r2SCAN meta-GGA gives strontium sulfate in Cmcm a pressure coefficient of the band gap dE_g/dP of 88.3 meV/GPa, a theoretical slope of Eg versus the natural logarithm of volume of -5.06 eV, a theoretical direct-gap volume deformation potential aV of -5.25 eV and a K of 57.3 GPa. In experiments on SrSO4 (Pnma), the bulk modulus is 61 GPa (synchrotron powder XRD in a diamond anvil cell).
MACE-MPA-0 (machine-learned potential) predicts that YNi3Mn2 in P6/mmm has a lowest optical phonon frequency at Γ (imaginary shown as negative) of 44.99 cm⁻¹.
PBEsol+DMFT at 600 K with a fixed double counting, paramagnetic predicts that VCoIr in P21/m (double counting: fixed, bands: pbesol, kelvin: 600) has a paramagnetic DMFT band gap of 0.0 eV, a m*/m_band (DMFT) of 1.47, an electronic specific heat coefficient γ per formula unit from dynamical mean-field theory of 15.1 mJ/(mol K²), a largest dynamically screened local magnetic moment along a single axis in the paramagnetic phase (DMFT) of 0.40 μ_B and a largest equal-time local moment along one axis in DMFT of 1.88 μ_B.
r2SCAN+rVV10 gives a film of PtCoO2(01-12) (R-3m) on MoGe2(001) (Pnma) a separation work of 3.00 J/m^2, a minimum interfacial distance of 2.02 Å and a contact potential difference of 0.66 eV.